DFT results

PBEsol gives In4SSe (space group C2/m) (+2% biaxial strain in the (001) plane, other dimensions held) a lowest ω_opt(Γ) (< 0 if imaginary) of 37.74 cm^-1. r2SCAN gives MgAg2Zn2Ga2 (space group C2/m) a Ga 4p electron count per atom (filled states) of 2.9 and an EF-referenced center of mass of the occupied Ga 4p partial DOS of -3.35 eV. r2SCAN predicts that L12 ZrIr3 (space group Pm-3m) has a volume per atom of 15.5 Å³ per atom. In the lab, it shows a volume of 15.33 Å³/atom (diffraction). r2SCAN gives Fr2Cu2F7 (space group C2/m) an absolute value of the spin moment μS at the Cu site (SOC included) of 0.38 μ_B and a net spin magnetisation including spin-orbit coupling of 1.00 μB per formula unit. r2SCAN+rVV10 predicts that Ni2GeTe5 (space group P63/mmc) has a crystal density of 7.22 g cm⁻³, a ΔE vs. competing phases of 93 meV per atom, a cohesive energy of the solid of 3.41 eV atom⁻¹ and an electronic DOS g(EF) of 0.51 per eV per atom. r2SCAN predicts that the (101) Ti2Cu surface (space group I4/mmm) (terminated by half a plane of Cu, with Ti beneath) has a work function φ of 3.88 eV. r2SCAN predicts that a zirconium-for-titanium substitution (site 2 of 3) in ScTi5Co6 (space group C2/m) (sublattice concentration 1/10) has a substitutional energy of 0.42 eV. PBEsol gives ZnPbF6 (space group R-3) (remark: without LO-TO splitting) a highest optical phonon frequency at Γ of 522 cm^-1. r2SCAN predicts that SrY2RhO6 (space group P21/c) has a dE_g/dP of -4.9 meV/GPa, a calculated volumetric deformation potential of the energy gap of 0.55 eV, a calculated change in the smallest direct energy gap per unit volumetric strain of 0.38 eV, a d ln M/d ln V of 0.17 and an incompressibility K of 113 GPa. HSE06+BSE predicts that orthorhombic LaTaO4 (biaxially strained by -1.2% in the (010) plane) (remark: doubtful) has a binding energy of the lowest zero-momentum exciton of 0.424 eV and an index of refraction at 589 nm (excitons included) of 2.242. r2SCAN predicts that NbIrPd (space group Cmcm) has a Nb-site Vzz of -2.21 ×10²¹ V/m², an asymmetry parameter of the electric field gradient at Nb of 0.49, a magnitude of e²qQ/h at the Nb site of 17.1 MHz, a highest Nb NQR frequency of 2.79 MHz and a Pd-site Vzz of 3.81 ×10²¹ V/m². r2SCAN+D3(BJ)-ATM gives Ga4Al4N7P (space group Cm) a calculated max. energy gap near EF of 0.314 eV and a calculated energy gap between occupied and unoccupied states of 0.314 eV. r2SCAN predicts that Ac2CuUS6 (space group C2/m) has a splitting between the top valence band and the next same-spin band of 0.05 eV. PBEsol predicts that YScCO (space group P63mc) (on the lattice of YAlCO) (remark: without LO-TO splitting) has a highest optical phonon frequency at Γ of 742 cm^-1. HSE06 predicts that NbPdNO (space group P4/nmm) (remark: without LO-TO splitting) has a highest optical phonon frequency at Γ of 653 cm^-1. MACE-MPA-0 (machine-learned potential) gives Li7NbO6 (space group R3) (biaxially strained by -1% in the (11-20) plane) a volume per atom of 9.5 Å³ per atom. r2SCAN+rVV10 predicts that the (001) CsHf3ZrN5 surface (space group Pm) has a γ_surf of 0.12 J m⁻². r2SCAN gives Mg3AgAu (space group C2/m) an ωp of 7.10 eV, a r.m.s. Fermi speed of 11.5 ×10⁵ m/s, a resistivity–mean free path product (ρλ) of 11.6 ×10⁻¹⁶ Ω m², an ωp,min of 6.91 eV, a maximum Drude plasma frequency of 7.34 eV and a resistivity scaling figure of merit ρλ for the best axis of 10.9 ×10⁻¹⁶ Ω m². r2SCAN gives Pt3Ga2Ge (space group P21/m) a Fermi-level DOS including spin-orbit effects of 0.25 per eV per atom. r2SCAN predicts that a random alloy of Sn0.5Ir0.5O2 (space group P42/mnm) has a crystal density of 9.12 g cm⁻³. HSE06+D3 gives tetradymite (Bi2Te2S) (space group R-3m) (temperature: 300) a 4-phonon scattering normalised by total scattering for heat-transporting modes at 300 K (phonon Boltzmann equation, HSE06 hybrid DFT) of 10.1 % and a MFP below which phonons contribute 50% of κ_lat at 300 K (HSE06, BTE) of 20.4 nm. r2SCAN+rVV10 gives Na2TlSbCl6 (space group R3) a formation energy per atom of -1.51 eV atom⁻¹. r2SCAN gives FrYSe2 (space group R-3m) (+1.6% [11-20] uniaxial strain, lateral dimensions fixed) (remark: without LO-TO splitting) a highest optical phonon frequency at Γ of 198 cm^-1. r2SCAN predicts that Sn4SbTe2 (space group R3m) has a formation energy per atom of -0.13 eV atom⁻¹.